Calculated properties

ZrW2(100)/t-HfO2(100)
functional: r2SCAN+rVV10
remark: this method failed a lab check: work of separation
work of interfacial separation: 2.68 J/m^2

FeBiO3 (C2/m, No. 12)
functional: r2SCAN+U shifted to the HSE06 gap
refractive index extrapolated to infinite wavelength: 2.47
ion-clamped dielectric constant: 6.11
589 nm refractive index: 2.60
birefringence Δn at long wavelengths: 0.097
birefringence Δn at 589 nm: 0.118
Abbe value: 15
lab value: FeBiO3 (R3c): refractive index = 2.91 (at 1550 nm, 298 K, polycrystalline film, spectroscopic ellipsometry); FeBiO3 (R3c): size of the birefringence = 0.34 (at 550 nm, optically negative, 297 K, retardation measured on an oblique cut)